Computed values

silicon, at 6 gigapascals by DFT-PBEsol -> volume 19.0 Å³ per atom [experiment: Si (Fd-3m) at ambient pressure: volume 20.02 Å³/atom (diffraction)]
PtMo [Pmma, #51], under biaxial strain of +1.5% in the (010) plane by MACE-MPA-0 (machine-learned potential) -> volume 15.5 Å³ per atom